At the LDA level, Heusler ScPd2Sn shows a density of states within about 0.2 eV of the Fermi energy of 0.479 states/eV per atom and a mean Fermi velocity ⟨vF⟩ of 4.882 10⁵ m/s.

At the PBEsol level, tetragonal iridium(IV) oxide(001) (space group #136) (7.9 Å slab) shows an avg. NN distance rNN of 1.924 Å, a slab thickness between the outermost nuclei of 6.343 Å and a minimum atomic pair distance r_min of 1.891 Å.

At the AM05 level, hexagonal KZnAs (space group #187) shows a me* of 0.05 m_0.

According to GW (G₀W₀@PBE), rock-salt strontium monotelluride (space group #225) (uniaxial strain ε = -3% along [001]) has a computed band gap of 2.57 eV. Measurements on unstrained SrTe (Fm-3m) find a smallest direct gap of 3.6 eV (optical spectroscopy).

According to r2SCAN+U, triclinic iron monoxide (space group #2) has a ρ of 5.72 g cm⁻³, an E_compound − E_competing phases of 34 meV/atom and a DOS at the Fermi level of 0.05 per eV per atom. As measured, FeO (wüstite, Fm-3m) has a density of 5.7 g/cm³.

According to r2SCAN+rVV10 with independent particles and HSE06's gap, where absorption reaches 1 per μm, tetragonal SrCuSF (space group #129) (gap: HSE06, wavelength: 589, thickness: 500) has a photon energy at which the absorption coefficient reaches 1 μm⁻¹ of 3.02 eV.

At the PBEsol level, chalcopyrite copper thiogallate shows a Hill-averaged shear modulus GH of 37.99 GPa, a Young's modulus (Voigt–Reuss–Hill average) of 99.56 GPa, a C11 of 118.2 GPa, a C12 of 71.31 GPa and a C13 of 72.08 GPa.

At the PBE level, RbYS2 (space group R-3m) shows a computed band gap of 2.28 eV. As measured, RbYS2 (R-3m) has an optical gap of 4.04 eV (at room temperature, from photoluminescence excitation spectra, on an Eu-doped single crystal).

At the HSE06 level, orthorhombic Bi2S2AtI (space group #25) shows a computed smallest direct gap of 1.87 eV.

At the r2SCAN, for the best-conducting or the mean polarisation level, cubic SrAu (space group #221) (remark: above a zero of ε1 at 2.48 eV that is too damped to count) shows a lowest plasmon energy (best-conducting or mean polarization) of 9.87 eV.

According to r2SCAN+rVV10, ReGaSi (space group Cmcm) has a net spin moment of 0.00 Bohr magnetons per atom.

At the r2SCAN+U level, BaSrVO4 (space group I4mm) shows a ρ of 5.62 g cm⁻³ and an E_compound − E_competing phases of 33 meV/atom.

According to r2SCAN, CrSeBr (space group P42/mmc) has an electron effective mass for density of states calculations of 0.38 m_0, an electron effective mass in the lightest direction of 0.05 m_0, an electron effective mass in the heaviest direction of 3.26 m_0, a CB to CB+1 separation ΔE at the CBM k-point of 0.27 eV, a m*_DOS,h of 1.26 m_0 and a smallest principal effective mass of holes of 0.09 m_0.

At the RPBE level, trigonal AlBPSb (space group #156) shows a formation energy of -0.08 eV/atom.

According to HSE06, hexagonal NaBaP (space group #189) has a computed smallest direct gap of 1.56 eV.

At the revPBE level, 2H-carborundum (space group #186) (ε = +2.4% along [0001], all other strain components zero) shows a strain energy of 9.516 meV/atom and a uniaxial stress (+ tensile, − compressive) of 11.74 GPa.

According to r2SCAN, orthorhombic sodium ferrite (space group #33) has a computed smallest direct gap of 2.67 eV.

At the r2SCAN+rVV10 level, orthorhombic SbAsS3 (space group #34) shows an O2 uptake by weight in the first reaction step of 13.7 %.

According to PET-OMAD-S (machine-learned potential), cubic plumbous fluoride (space group #225) (at 20 gigapascals) has a Hill-averaged shear modulus GH of 17.43 GPa, a Young's modulus (Voigt–Reuss–Hill average) of 50.53 GPa, a C11 of 190.7 GPa, a C12 of 154.6 GPa, a C44 of 17.01 GPa and a Poisson's ratio (Voigt–Reuss–Hill average) of 0.450. Experiment gives PbF2 (cubic, Fm-3m) at ambient pressure a C11 of 88.8 GPa (single crystal, 300 K) and a C12 of 47.2 GPa (single crystal, 300 K). Experiment gives PbF2 (fluorite, Fm-3m) at ambient pressure a C44 of 24.54 GPa (single crystal). Experiment gives PbF2 (β, Fm-3m) at ambient pressure a shear modulus of 22.7 GPa, a Young's modulus of 60.6 GPa and a Poisson's ratio of 0.33.

According to PET-OMat-S (machine-learned potential), cubic MoPtSi (space group #216) (remark: without LO-TO splitting) has a top zone-centre optical mode of 217 cm^-1.

According to r2SCAN, hexagonal EuTa4N5 (space group #194) has a formation energy of -1.29 eV/atom.

According to MACE-MPA-0+D3(BJ) (machine-learned potential), a two-dimensional crystal of rhombohedral NiTiCl6 (space group #146) (2L) has a cleavage energy of 0.16 J/m².

According to PBEsol, WPtGe2 (space group Fm-3m) (remark: without LO-TO splitting) has a top zone-centre optical mode of 194 cm^-1.

At the PBEsol level, hexagonal rhodium monotelluride (space group #194) shows a phonon-limited basal-plane resistivity at 300 K of 23.05 μΩ·cm, a ρph(300 K) along c of 20.71 μΩ·cm, an electron-phonon coupling parameter of 0.622 and an electron MFP at 300 K of 4.788 nm.

According to r2SCAN with the coupling to phonons, hexagonal LaPdIn (space group #189) has a r2SCAN Sommerfeld coefficient of 18.13 mJ/(mol K²).

At the PBE level, rhombohedral Ta2CN (space group #166) shows a ρ of 14.51 g cm⁻³, an E_compound − E_competing phases of 92 meV/atom, a cohesive energy of 8.13 eV/atom and a DOS at the Fermi level of 0.27 per eV per atom.

According to r2SCAN, monoclinic BaTl4 (space group #12) has a cell volume per atom of 32.3 Å^3/atom. Measurements on it find a volume of 30.98 Å³/atom (293 K, diffraction).

According to PBEsol, quasi-harmonic to first order, trigonal Hf4Zr4N (space group #164) has a PBEsol coefficient of linear thermal expansion (CLTE) at 300 K, averaged over the three axes of 7.1 ppm/K, a PBEsol mean coefficient of linear thermal expansion (CLTE) between 300 and 1000 K of 7.7 ppm/K and a Grüneisen γ (PBEsol, 300 K) of 1.27.

At the r2SCAN level, orthorhombic ThCoGa4 (space group #63) shows a G-modulus of 56.5 GPa and a modulus of elasticity of 145 GPa.

At the r2SCAN+D4 level, ZrI3 (space group R32) shows a ρ of 5.18 g cm⁻³ and an E_compound − E_competing phases of 51 meV/atom. Measurements on ZrI3 (phase not stated) find a density of 5.18 g/cm³.

According to a learned potential, harmonic, on a structure that the potential relaxed and DFT didn't, tetragonal Pd4PtGaAs (space group #123) has a MLIP-predicted lowest ω_opt(Γ) (< 0 if imaginary) of 92 cm^-1, a ML-potential frequency of the top Gamma-point phonon excluding the LO shift of 257 cm^-1, a lowest phonon frequency at cell-doubling wavevectors from a machine-learning potential (negative if imaginary) of -19 cm^-1, an imaginary soft-mode frequency from an ML potential (most negative value, 0 if none) of -19 cm^-1 and a phonon ω_max (MLIP) of 291 cm^-1.

According to PBEsol+SOC, hexagonal KAs4O6Br (space group #191) (lattice parameters set to KAs4O6Cl values) has a computed minimum direct energy gap of 3.186 eV.